Calculated properties

B1 YSb; r2SCAN with spin–orbit coupling (remark: The undoped crystal's own electrons and holes change the coefficient by 10 μV/K or more up to 10²¹ per cm³ at 300 K, up to 10²¹ at 600 K and up to 10²¹ at 900 K, and the second set's often at heavier doping and lower temperature too. Those values, of which some even have their sign reversed, hang on the overlap, and on giving electrons and holes the same relaxation time. r2SCAN can close a real gap. HSE06 gives these bands no gap); undoped conductivity over relaxation time (300 K) 98 ×10¹⁸ per Ω m s; undoped conductivity over relaxation time (600 K) 99 ×10¹⁸ per Ω m s; undoped conductivity over relaxation time (900 K) 100 ×10¹⁸ per Ω m s
LaSeCl (Pnma, #62); r2SCAN+rVV10; electrons per atom (filled shells, La 5d) 1.6; electrons per atom (filled shells, La 4f) 0.2; band centre from the valence band top (filled shells, La 4f) -1.83 eV; electrons per atom (filled shells, Se 4p) 4.7; band centre from the valence band top (filled shells, Se 4p) -1.41 eV; electrons per atom (filled shells, Cl 3p) 5.4
C11H13ClN2O2 (P21, #4), fluorine-on-oxygen substitution (F_{O}), 2a site at (0.41, 0.21, 0.93); r2SCAN+rVV10 with HSE06 band edges; zero phonon line (electron capture at charge +1) 2.98 eV
Be2Si2AsP3 (C2); r2SCAN with spin–orbit coupling; undoped Seebeck coefficient with scattering by density of states (600 K) -637 μV/K; undoped Seebeck coefficient with scattering by density of states (900 K) -387 μV/K
V4ZnGa3 (Pmna, #53); r²SCAN; mean Bader basin volume (V) 12.0 Å³; mean Bader basin volume (Zn) 14.6 Å³; mean Bader basin volume (Ga) 16.3 Å³
GeSi10C (P3m1, #156), (0001) in-plane biaxial strain of -3%; MACE-MPA-0 (machine-learned potential); lowest optical phonon at the zone centre (negative if imaginary) 57.49 cm⁻¹
La2Ni4GaAs3 (P-4m2, #115); r²SCAN; field gradient Vzz (La) -4.84 ×10²¹ V/m²; field gradient's asymmetry (La) 0.43; quadrupole coupling size (La) 24.1 MHz; highest NQR line (La) 5.07 MHz; field gradient Vzz (Ga) -8.98 ×10²¹ V/m²; field gradient's asymmetry (Ga) 0.00
AgCu2TaS4 (P-42m, #111), n-type carriers; HSE06 with spin–orbit coupling; Seebeck coefficient at 900 K (doping 1e+18 per cm³) -725 μV/K; Seebeck coefficient at 900 K (doping 1e+19 per cm³) -527 μV/K; Seebeck coefficient at 900 K (doping 1e+20 per cm³) -332 μV/K; Seebeck coefficient at 900 K (doping 1e+21 per cm³) -152 μV/K
Nb24O25 (P4/mmm), neutral O vacancy; r²SCAN; change of the net moment by a vacancy 0.00 μB
Dy3InN (Pm-3m); r²SCAN; formation energy -1.20 eV per atom
Ba6RhPd2Pt (R3, #146); r²SCAN; states at the Fermi level 0.61 per eV per atom
amorphous silicon calcium oxynitride (Ca/(Si+Ca) = 0.15, N/(N+O) = 0.52); r2SCAN+rVV10 (remark: a learned potential made the glass); mean Born charge (Ca) 2.44 e; mean Born charge (N) -2.27 e; mean Born charge (O) -1.92 e; mean Born charge (Si) 3.19 e
Sr3Ag2Zn2P4 (P-3m1), -1.2% biaxial strain in the (10-10) plane; TM; density of states within about 0.4 eV of the Fermi level 0.087 states/eV per atom
Ba2MgSi2O7 (P-421m); r²SCAN (remark: signs depend on the cell's orientation); ions' part of the Pockels coefficient (r41) 0.27 pm/V; ions' part of the Pockels coefficient (r63) 0.15 pm/V
GeO2 (C2221, #20); r2SCAN shifted to the HSE06 gap; refractive index at long wavelengths 1.59; electronic permittivity 2.51; refractive index at 589 nm 1.60; birefringence at long wavelengths 0.005; birefringence at 589 nm 0.004; Abbe number 51 [expt.: GeO2 (P42/mnm): electronic permittivity 4.4 (along c); GeO2 (hexagonal, P3121): size of the birefringence 0.04; GeO2 (quartz, P3121): refractive index 1.735]
Sc5MgIn2 (Amm2); r²SCAN; electrons outside the atoms per formula unit 0.03